Simulation summary

Ca₂Pd₃ZnAl₄ intermetallic (space group P-4m2) by r2SCAN -> width of hyperbolic range 0.00 eV, mean interband ε2 from 800 to 2500 nm 44
Ru₂WGa intermetallic (space group Fm-3m) by r2SCAN -> permittivity at 633 nm (ε1) 28, permittivity at 633 nm (ε2) 19
Mg₅In₂Ga intermetallic (space group I4/mmm) by r2SCAN -> interband ε2 (3 eV) 6.7, interband ε2 (5 eV) 1.2
C (space group Fd-3m), B on C's site next to Si on C's site by HSE06 -> transition level above valence band (+1/0) 0.35 eV, transition level below conduction band (+1/0) 4.95 eV, transition level above valence band (0/-1) 1.50 eV, transition level below conduction band (0/-1) 3.80 eV
CrNi₉Zn₂ intermetallic (space group P4/mmm) by r2SCAN -> quadrupole coupling size (Zn) 0.477 MHz, highest NQR line (Zn) 0.143 MHz
FeNi₄ intermetallic (space group Immm), under biaxial strain of +3% in the (100) plane, other dimensions fixed by PBEsol -> lowest optical phonon at the zone centre (negative if imaginary) 110.9 cm⁻¹
potassium copper vanadium sulfide (K₂CuVS₄) (space group Fddd) by r²SCAN+rVV10 and r²SCAN -> electron Frohlich coupling 3.06, electron polaron binding 74 meV, electron polaron mass 4.4 m_e, hole Frohlich coupling 2.98, hole polaron binding 71 meV, hole polaron mass 3.8 m_e
platinum rhodium selenide (PtRhSe₄) (space group C2/m) by r²SCAN+rVV10 -> nearest neighbours (Rh–Se) 2.48 Å, nearest neighbours (Pt–Se) 2.50 Å
Co(SO₄)F (space group P-1) by r²SCAN+U -> Neel temperature 125 K, mean field temperature 237 K, Curie Weiss temperature -241 K, magnon bandwidth 31 meV, fastest magnon speed 15 km/s, slowest magnon speed 6.5 km/s
Eu₃As₂S₈ (space group R-3c) by r²SCAN+rVV10 -> largest spin moment within a sphere 6.77 μB, best other order less best altermagnet -0.9 meV per magnetic atom
tetragonal CdSiAs₂(110) grown on rhombohedral RbSmSe₂(10-11) by r²SCAN+rVV10 -> work of separation 0.400 J/m², shortest distance across 2.34 Å, interface dipole 1.76 eV
copper chromium diselenide (space group R3m), under 5 GPa pressure by r2SCAN -> volume 18.1 Å³ per atom; vs lab value: CuCrSe2 (R3m) at ambient pressure: volume = 18.89 Å³/atom (diffraction)